Calculated properties

ZrTeS in #186; r²SCAN+rVV10; unscreened plasma frequency 0.35 eV; √⟨v_F²⟩ 2.23 ×10⁵ m/s; plasma frequency along the direction where it is lowest 0.10 eV; maximum plasma frequency 0.42 eV; ρλ along the most favorable axis 774 ×10⁻¹⁶ Ω m²
Fe2Mn0.25V0.75Al in #225, chemically disordered alloy; r²SCAN (remark: HSE06's gap comes out narrower than the semilocal one, so one of them is wrong); V/N 11.3 Å3/atom
C20H8CoN6S8 in #2; r²SCAN+rVV10; B/G 2.29; v_l 3.30 km/s; S-wave velocity V_S 1.74 km/s; v_m 1.94 km/s; θ_Debye 243 K; κ_ph,min 0.67 W/(m·K)
NiPd2Se6 in C2/m; r²SCAN+rVV10; 1L electron affinity 4.98 eV; single-layer thickness (outermost atoms, center to center) 2.71 Å; layer strain upon isolation from the bulk -0.5 %; d_interlayer (bulk) 5.54 Å; shortest interlayer contact 3.51 Å
TiNd3Sb5 in #193; r²SCAN+rVV10; V/N 26.6 Å3/atom [expt.: volume = 26.08 Å³/atom (295 K, diffraction)]
Sn4Pt3PdSr2 in #115; r²SCAN; imaginary part of the dielectric constant due to interband transitions at 0.5 eV 51; imaginary part of the dielectric constant due to interband transitions at 0.75 eV 59; imaginary part of the dielectric constant due to interband transitions at 1 eV 40; imaginary part of the dielectric constant due to interband transitions at 1.25 eV 25; imaginary part of the dielectric constant due to interband transitions at 1.5 eV 20; imaginary part of the dielectric constant due to interband transitions at 2 eV 11
HoPr2Cs3Se6 in #12; r²SCAN+rVV10 (remark: 4f levels left out); hull distance 7 meV atom⁻¹; theoretical density 5.42 g/cc
ordered AgTe0.5SeS0.5 in #9; r²SCAN+rVV10; hull distance 3 meV atom⁻¹; cohesive energy 2.97 eV per atom; theoretical density 6.24 g/cc; formation enthalpy with spin-orbit coupling -0.072 eV per atom
In6ZrSc5 in #71, (001) surface, top layer Sc2In2, then ScZrIn2; r²SCAN; displacement of surface scandium atoms away from the middle of the slab 0.04 Å; displacement of surface indium atoms away from the middle of the slab 0.03 Å
Zn2HgSb3 in #14; r²SCAN; theoretical density 7.04 g/cc; decomposition energy (negative if stable) 51 meV atom⁻¹; cohesive energy 1.86 eV per atom
MoBa3S6 in #1; r²SCAN; V/N 28.7 Å3/atom
Rb2SnW3O12 in C2; r²SCAN; hull distance 0.0 meV atom⁻¹; cohesive energy 5.78 eV per atom; theoretical density 6.13 g/cc; formation enthalpy with spin-orbit coupling -2.286 eV per atom
LaRh2 on c-BN(001); r²SCAN with HSE06 band edges (remark: this method failed its lab check); Schottky barrier to the conduction band 3.68 eV; Schottky barrier to the valence band 2.10 eV
amorphous Si72Y28 oxynitride with 42% N; r²SCAN with HSE06's shift (remark: a learned potential made the glass); calculated Tauc optical gap 4.858 eV; n (λ = 633 nm) 1.866
ZrBi2O5 in #62; r²SCAN; minimum zirconium–oxygen bond distance d_min 2.17 Å; minimum bismuth–oxygen bond distance d_min 2.24 Å
La4GeAsS2 in #10; r²SCAN+rVV10; E_F-referenced center of mass of the occupied S 3p partial DOS -4.23 eV
Au(110) covered by Zr5Te6(10-11); r²SCAN+rVV10; interface separation energy 1.57 J m-2; minimum distance across the interface d_min 2.74 Å; contact potential difference Φ(Zr5Te6) − Φ(Au) -0.977 eV
Ag6ScCa in #12; r²SCAN; L* (CIELAB colour) 80; color coordinate a* 0.00; b* 4; colour coordinate C* (CIELAB) 4
2H-CuScO2 in P63/mmc, Mg on Sc's site, in the growth that favours it most; r²SCAN with HSE06 band edges (remark: further charges may be stable); formation energy with the Fermi level at midgap -0.66 eV
C12H22Br2 in #15; r²SCAN+rVV10; B/G 1.65; v_l 3.59 km/s; S-wave velocity V_S 2.07 km/s; v_m 2.30 km/s; θ_Debye 335 K; κ_ph,min 1.0 W/(m·K)
KSb4F13 in #87, electron transport; r²SCAN with spin–orbit coupling; Seebeck coefficient α for a doping density of 1e+18/cm³ at 600 K -708 μV K⁻¹; Seebeck coefficient α for a doping density of 1e+19/cm³ at 600 K -510 μV K⁻¹; Seebeck coefficient α for a doping density of 1e+20/cm³ at 600 K -312 μV K⁻¹; Seebeck coefficient α for a doping density of 1e+21/cm³ at 600 K -122 μV K⁻¹
LaYTl2TeS3 in Pm; PET-MAD-S 1.6 (machine-learned potential); V/N 30.5 Å3/atom
GaNi5 in #12; r²SCAN; V/N 10.9 Å3/atom
FeNaK3Cl6 in #12; r²SCAN+U+rVV10; hull distance 70 meV atom⁻¹; theoretical density 2.20 g/cc [expt.: FeNaK3Cl6 (rinneite, R-3c): density = 2.3 g/cm³]
Bi6Ca4O13 in #38; r²SCAN; α_h 3.51; hole polaron binding energy 158 meV; m_pol (holes) 3.0 m_e; averaged LO-phonon energy E_LO 43 meV
HfGeTe in #129; r²SCAN+rVV10; dν/dP of the highest-wavenumber mode 3.0 cm-1/GPa; mode Grüneisen parameter γ of the highest optical phonon 1.40; lowest mode Grüneisen constant from 50 cm-1 upwards 1.1; bulk modulus of elasticity 101 GPa
BaZnTeO3Cl2 in #62; r²SCAN shifted to the HSE06 gap; photon energy at which the direct absorption coefficient reaches 1 μm⁻¹ 5.29 eV; calculated blueshift of the absorption onset from the bandgap 0.12 eV; photon energy at which the direct absorption coefficient reaches 10 μm⁻¹ 5.47 eV; absorption coefficient at 589 nm from direct transitions 0.00 per μm; photovoltaic efficiency limit of a 0.5 μm film from direct optical transitions 0.0 %
PdAg3Cl7 in #8; r²SCAN+rVV10; m_e* 1.20 m_e
CrAlRbF6 in #74; r²SCAN+U; rubidium 4p occupation number per atom 6.0; VBM-referenced center of mass of the occupied Rb 4p partial DOS -11.56 eV; aluminum 3p occupation number per atom 0.5; VBM-referenced center of mass of the occupied Al 3p partial DOS -7.96 eV; chromium 3d occupation number per atom 4.3; VBM-referenced center of mass of the occupied Cr 3d partial DOS -1.76 eV
NdBN3H3 in #176; r²SCAN+rVV10; heat of formation -0.94 eV per atom
Al10Fe2La in #63; r²SCAN; largest sphere-integrated spin magnetic moment 1.30 Bohr magnetons; avg. spin splitting (VBM − 1 eV to VBM) 0.040 eV; mean spin splitting ⟨ΔE_s⟩ of the empty bands (lowest 1 eV) 0.046 eV; maximal spin polarization P of the charge current 18 %; energy change from the most favourable altermagnetic order to the most favourable competing order -18 meV per magnetic atom
MgMo2O2(PO4)2 in P-1, at 600 K; r²SCAN+U; phonon frequency below which 50% of the heat is carried for a grain size of 100 nm 101 cm-1; phonon frequency below which 90% of the heat is carried for a grain size of 100 nm 344 cm-1